Hf2ScSi2 in P4/mbm | r2SCAN | largest atomic magnetic moment: 0.16 μB | magnetization: 0.09 T | magnitude of the spin polarization at the Fermi level: 1 % | energy of the lowest non-ferromagnetic order relative to the ferromagnetic state: 4 meV per magnetic atom
Pt3PdS4 in Cmmm | r2SCAN+rVV10 | conduction-band density of states effective mass: 1.06 m₀ | electron effective mass in the lightest direction: 0.64 m₀ | heaviest principal electron mass: 1.32 m₀ | energy separation to the next conduction band at the CBM: 1.21 eV | hole density-of-states effective mass: 2.17 m₀ | lowest hole effective mass in any crystal direction: 0.36 m₀
LuInGa2O6 in Cm | DD-r2SCANH with spin-orbit coupling | calculated energy gap: 5.22 eV
Al2OsLi in P4/mmm | r2SCAN | D_calc: 7.45 g/cm^3 | energy above the convex hull of competing phases: 71 meV atom⁻¹ | atomisation energy per atom: 4.62 eV per atom | N(EF): 0.21 per eV per atom
SnSiO4 in Cmmm, on the lattice of SnGeO4 | PBE | conduction-band effective mass: 0.21 m₀
wurtzite GeSi | HSE06+D3 (remark: without LO-TO splitting) | highest phonon wavenumber at q = 0 (without LO–TO splitting): 432 cm^-1 [experiment: Si0.5Ge0.5 (diamond-type random alloy, Fd-3m): highest zone-centre phonon = 490 cm⁻¹ (film, 300 K, Raman scattering)]
CuCsS2 in Cmcm | PBEsol (remark: doubtful) | static relative permittivity: 7.7
RbOCN in Ima2 | HSE06 | calculated min. direct gap: 6.37 eV
Mg2HfB6 in R-3m | PET-OMAD-S (machine-learned potential) | formation energy per atom: -0.40 eV per atom
La2CuPdO2 in R3m | PBE | formation energy per atom: -2.00 eV per atom
Pd2Rh2Ti in Cmmm | r2SCAN | formation energy per atom: -0.56 eV per atom
GaBP2 in R3m, +4.5% uniaxial strain along [11-20], other dimensions held | PBEsol | E(ε) − E(0): 18.46 meV atom⁻¹ | axial stress under uniaxial loading (tensile positive): 8.224 GPa
BeSiP2 in P-4m2 | r2SCAN | cell volume per atom: 16.6 Å³/atom
B2 InPd | PBEsol | elastic stiffness constant C44: 56.88 GPa | Poisson's ratio (Voigt–Reuss–Hill average): 0.387 | vL (polycrystal): 4.130 km/s | speed of sound (shear waves, polycrystal): 1.773 km/s | elastic Debye temperature θD: 231.8 K
SnLi in P2/m | PBE | density of states within about 0.2 eV of the Fermi energy: 0.288 states/eV per atom
MoTiN2 in P-6m2 | PBE | cell volume per atom: 9.9 Å³/atom
TlSbO3 in R-3 | PBEsol | GH: 19.85 GPa | Young's modulus (Voigt–Reuss–Hill average): 49.50 GPa | elastic stiffness constant C11: 139.0 GPa | elastic stiffness constant C12: 62.38 GPa | elastic stiffness constant C13: 11.19 GPa
Li3Al2P3O12 in C2 | r2SCAN | magnetic moment per atom: 0.00 μB/atom
Re4SrSi2 in Cmmm, no spin | PBE | G: 90 GPa | tensile modulus: 219 GPa
CsAlF4 in P-62m | r2SCAN | formation energy per atom: -3.65 eV per atom
PdCl2 in P42/m | HSE06 | calculated energy gap: 2.08 eV
PbZnCa in P63mc | linear response in PBEsol | electron-phonon coupling strength: 0.16
AlB2N2P in P3m1 | MACE-MPA-0 (machine-learned potential) (remark: without LO-TO splitting) | highest phonon wavenumber at q = 0 (without LO–TO splitting): 995 cm^-1
Al2SbAs in P-4m2 | SevenNet-0 (machine-learned potential) | GH: 21.86 GPa | Young's modulus (Voigt–Reuss–Hill average): 58.04 GPa | elastic stiffness constant C11: 86.64 GPa | elastic stiffness constant C12: 32.58 GPa | elastic stiffness constant C13: 46.28 GPa | elastic stiffness constant C33: 81.77 GPa